When AuCuIn (F-43m, no. 216) is calculated with PET-MAD-S 1.6 (machine-learned potential), the frequency of the lowest Γ-point optical mode (negative values denote imaginary frequencies) is 105.6 cm-1. When tetragonal calcium disilicide is calculated with PET-OMAD-S (machine-learned potential), the frequency of the lowest Γ-point optical mode (negative values denote imaginary frequencies) is 103.8 cm-1. We ran SevenNet-l3i5 (machine-learned potential) on Zr2NbCN2 (I4mm, no. 107) and found that its frequency of the lowest Γ-point optical mode (negative values denote imaginary frequencies) is 119.5 cm-1. When rock-salt titanium(IV) carbide (Fm-3m, no. 225) ((110)-plane biaxial strain: -0.8%) is calculated with PET-OMAD-S (machine-learned potential), the frequency of the lowest Γ-point optical mode (negative values denote imaginary frequencies) is 511.4 cm-1. When TiVMoC2 (R3m, no. 160) is calculated with PBEsol, the frequency of the lowest Γ-point optical mode (negative values denote imaginary frequencies) is 156.3 cm-1, the ρph(300 K) in the ab plane is 19.91 μΩ·cm, the c-axis ρe-ph at 300 K is 19.14 μΩ·cm, the dimensionless electron–phonon coupling λel-ph is 0.331 and the electron mean free path at 300 K is 7.589 nm. We ran r²SCAN on hcp rhenium (P6_3/mmc, no. 194) and found that its frequency of the lowest Γ-point optical mode (negative values denote imaginary frequencies) is 37.21 cm-1. When antifluorite Mg2Sn (Fm-3m) (at 2 GPa) is calculated with revPBE, the frequency of the lowest Γ-point optical mode (negative values denote imaginary frequencies) is 195.7 cm-1. When CdCl2-type cadmium dibromide ((0001)-plane biaxial strain: +1.2%) is calculated with rev-vdW-DF2, the frequency of the lowest Γ-point optical mode (negative values denote imaginary frequencies) is 75.55 cm-1, the directionally averaged lattice thermal conductivity κL at 300 K is 1.413 W m-1 K-1, the κL (⊥ c, 300 K) is 1.787 W m-1 K-1, the lattice thermal conductivity in the c direction at 300 K is 0.665 W m-1 K-1 and the directionally averaged lattice thermal conductivity at 300 K without isotope scattering is 1.417 W m-1 K-1. We ran CHGNet 0.3.0 (machine-learned potential) on an atomically thin sheet of GaS (gallium monosulfide) and found that its frequency of the lowest Γ-point optical mode (negative values denote imaginary frequencies) is 38.66 cm-1. We ran SevenNet-0 (machine-learned potential) on YAlN2 (P4/mmm, no. 123) and found that its frequency of the lowest Γ-point optical mode (negative values denote imaginary frequencies) is -349.2 cm-1. Experiment gives Y (P63/mmc) a resistivity of 72 μΩ cm (α, hcp, in the basal plane, 298 K), a resistivity of 35 μΩ cm (hexagonal, along c) and an electron–phonon coupling constant of 0.3 (α). When hexagonal close-packed yttrium is calculated with r²SCAN, the frequency of the lowest Γ-point optical mode (negative values denote imaginary frequencies) is 86.47 cm-1, the ρph(300 K) in the ab plane is 90.36 μΩ·cm, the c-axis ρe-ph at 300 K is 37.06 μΩ·cm, the dimensionless electron–phonon coupling λel-ph is 0.715 and the electron mean free path at 300 K is 1.965 nm. When fluorite-type CoSi2 (Fm-3m) (+1% uniaxial strain along [110]) is calculated with PBEsol, the frequency of the lowest Γ-point optical mode (negative values denote imaginary frequencies) is 331.1 cm-1, the dimensionless electron–phonon coupling λel-ph is 0.382 and the electron mean free path at 300 K is 10.64 nm. We ran vdW-DF-C09 on AgCuAl2 (P-6m2, no. 187) and found that its frequency of the lowest Γ-point optical mode (negative values denote imaginary frequencies) is 78.41 cm-1. When low cristobalite (silicon(IV) oxide) is calculated with PET-OMAD-S (machine-learned potential), the frequency of the lowest Γ-point optical mode (negative values denote imaginary frequencies) is 38.68 cm-1. We ran PET-MAD-S 1.6 (machine-learned potential) on PdTe2 (palladium ditelluride) (P-3m1, no. 164) (+2.4% biaxial strain parallel to (0001), zero out-of-plane strain) and found that its frequency of the lowest Γ-point optical mode (negative values denote imaginary frequencies) is 76.35 cm-1. When Ta2Nb3N5 (P-6m2) (-2.25% biaxial strain in the (0001) plane, other dimensions held) is calculated with PBE, the frequency of the lowest Γ-point optical mode (negative values denote imaginary frequencies) is 95.16 cm-1. When NbWC (Pmn2_1, no. 31) is calculated with r²SCAN, the frequency of the lowest Γ-point optical mode (negative values denote imaginary frequencies) is 129.2 cm-1. When purple gold (AuAl2) ((110)-plane biaxial strain: +1.6%) is calculated with PBEsol, the frequency of the lowest Γ-point optical mode (negative values denote imaginary frequencies) is 217.0 cm-1, the dimensionless electron–phonon coupling λel-ph is 0.340 and the electron mean free path at 300 K is 18.09 nm. As measured, unstrained LaAlO3 (R-3c) has a thermal conductivity of 11.5 W/(m K) (295 K, dc heated bar) and a thermal conductivity of 0.32 W/(cm K) (single crystal, substrate at superconducting YBCO bolometer operating temperature). When rhombohedral lanthanum aluminium oxide (R-3c, no. 167) ((0001)-plane biaxial strain: +0.5%) is calculated with PBEsol, the frequency of the lowest Γ-point optical mode (negative values denote imaginary frequencies) is 45.49 cm-1, the directionally averaged lattice thermal conductivity κL at 300 K is 8.035 W m-1 K-1, the κL (⊥ c, 300 K) is 7.291 W m-1 K-1, the lattice thermal conductivity in the c direction at 300 K is 9.522 W m-1 K-1 and the directionally averaged lattice thermal conductivity at 300 K without isotope scattering is 8.041 W m-1 K-1. When B2 ZrRu (Pm-3m, no. 221) ((001)-plane biaxial strain: -1.5%) is calculated with WC, the frequency of the lowest Γ-point optical mode (negative values denote imaginary frequencies) is 197.9 cm-1. When AlB2-type scandium diboride (P6/mmm, no. 191) is calculated with PBE, the frequency of the lowest Γ-point optical mode (negative values denote imaginary frequencies) is 415.3 cm-1. When SrPd2Ge2 (I4/mmm) is calculated with PBEsol, the frequency of the lowest Γ-point optical mode (negative values denote imaginary frequencies) is 58.02 cm-1. Experimentally, unstrained AlAs (F-43m) has a thermal conductivity of 91 W/(m K) (300 K, handbook value), a thermal conductivity of 0.8 W/(cm K) (300 K) and a thermal conductivity of 84 W/(m K) (bulk, approximate value). We ran PBEsol on AlAs (aluminium arsenide) ((111)-plane biaxial strain: +0.8%) and found that its frequency of the lowest Γ-point optical mode (negative values denote imaginary frequencies) is 348.6 cm-1, its directionally averaged lattice thermal conductivity κL at 300 K is 71.49 W m-1 K-1, its κL (⊥ c, 300 K) is 71.29 W m-1 K-1, its lattice thermal conductivity in the c direction at 300 K is 71.91 W m-1 K-1 and its directionally averaged lattice thermal conductivity at 300 K without isotope scattering is 71.49 W m-1 K-1. Measurements on unstrained HfC (cubic (A1), Fm-3m) find a resistivity of 37 μΩ cm. Measurements on unstrained HfC (rock salt, Fm-3m) find a resistivity of 45 μΩ cm. We ran PBEsol on rock-salt hafnium(IV) carbide (uniaxial strain ε = +3% along [001]) and found that its frequency of the lowest Γ-point optical mode (negative values denote imaginary frequencies) is 365.4 cm-1, its ρph(300 K) in the ab plane is 14.15 μΩ·cm, its c-axis ρe-ph at 300 K is 17.13 μΩ·cm, its dimensionless electron–phonon coupling λel-ph is 0.196 and its electron mean free path at 300 K is 21.01 nm.